Simulation summary

r²SCAN+rVV10 predicts that Rb₃SmP₂S₈ (#4) has a shear elastic modulus of 10.4 GPa, a Young's modulus E of 27.0 GPa, a ν of 0.29, a ρ of 3.26 g cm⁻³, an incompressibility K of 21.7 GPa and a universal anisotropy index A^U of 1.7.

r²SCAN+rVV10 gives PbSnTe₂ (#166) a shear elastic modulus of 30 GPa and a Young's modulus E of 73 GPa.

r2SCAN meta-GGA predicts that Zr₃Te (#82) has a shear elastic modulus of 43 GPa and a Young's modulus E of 114 GPa.

r²SCAN+rVV10 gives CaLaI₅ (#63) a shear elastic modulus of 9 GPa and a Young's modulus E of 22 GPa.

r2SCAN meta-GGA predicts that Mn₃RuN (#221) has a shear elastic modulus of 93 GPa and a Young's modulus E of 233 GPa.

r2SCAN meta-GGA predicts that MgS₂O₇ (#2) has a shear elastic modulus of 21.7 GPa, a Young's modulus E of 54.4 GPa, a ν of 0.26, a ρ of 2.47 g cm⁻³, an incompressibility K of 31.7 GPa and a universal anisotropy index A^U of 2.5.

r2SCAN meta-GGA gives Ag₃NbO₄ (#2) a shear elastic modulus of 9 GPa and a Young's modulus E of 25 GPa.

r2SCAN meta-GGA predicts that Ca₂AuSi₂ (#12) has a shear elastic modulus of 34 GPa and a Young's modulus E of 81 GPa.

r2SCAN meta-GGA predicts that GeF₃ (#225) has a shear elastic modulus of 19.3 GPa, a Young's modulus E of 52.9 GPa, a ν of 0.37, a ρ of 3.30 g cm⁻³, an incompressibility K of 69.5 GPa and a universal anisotropy index A^U of 6.8.

Experimentally, YCrO4 (I41/a) has a bulk modulus of 151 GPa (powder, XRD in diamond-anvil cell). r²SCAN+U predicts that scheelite-type YCrO₄ has a shear elastic modulus of 61.9 GPa, a Young's modulus E of 164 GPa, a ν of 0.32, a ρ of 4.83 g cm⁻³, an incompressibility K of 154 GPa and a universal anisotropy index A^U of 0.53.

r2SCAN meta-GGA gives YBiMg₂O₆ (#146) a shear elastic modulus of 73.7 GPa, a Young's modulus E of 186 GPa, a ν of 0.26, a ρ of 6.03 g cm⁻³, an incompressibility K of 130 GPa and a universal anisotropy index A^U of 0.14.

r2SCAN meta-GGA predicts that Sr₂NBr (#166) has a shear elastic modulus of 30.7 GPa, a Young's modulus E of 76.6 GPa, a ν of 0.25, a ρ of 4.55 g cm⁻³, an incompressibility K of 50.1 GPa and a universal anisotropy index A^U of 0.22.

r2SCAN meta-GGA predicts that Y₆Mg₅Ga (#65) has a shear elastic modulus of 29.4 GPa, a Young's modulus E of 73.0 GPa, a ν of 0.24, a ρ of 3.76 g cm⁻³, an incompressibility K of 47.4 GPa and a universal anisotropy index A^U of 2.1.

r2SCAN meta-GGA predicts that BaAg₆As₂ (#123) has a shear elastic modulus of 20.6 GPa, a Young's modulus E of 55.6 GPa, a ν of 0.35, a ρ of 8.19 g cm⁻³, an incompressibility K of 61.3 GPa and a universal anisotropy index A^U of 1.7.

r²SCAN+rVV10 gives LaBi₃Se₆ (#11) a shear elastic modulus of 22 GPa and a Young's modulus E of 56 GPa.

r2SCAN meta-GGA gives Eu₃Pt₇B₂ (#166) a shear elastic modulus of 68.0 GPa, a Young's modulus E of 178 GPa, a ν of 0.31, a ρ of 15 g cm⁻³, an incompressibility K of 153 GPa and a universal anisotropy index A^U of 0.29.